HSE gives Ca2ClSb (R-3m, no. 166) a calculated band gap E_g of 1.43 eV.
DD-r²SCANH with spin-orbit coupling gives Hg2O6RhTa (R-3, no. 148) a calculated band gap E_g of 1.71 eV.
In the lab, Ag3AuSe2 (I4132) shows a band gap of 0.9 eV (powder, diffuse reflectance). HSE gives Ag3AuSe2 (Cmme, no. 67) a calculated band gap E_g of 1.58 eV.
GGA-PBEsol predicts that Cu2InLuO4 (P-3m1, no. 164) has a calculated band gap E_g of 0.66 eV.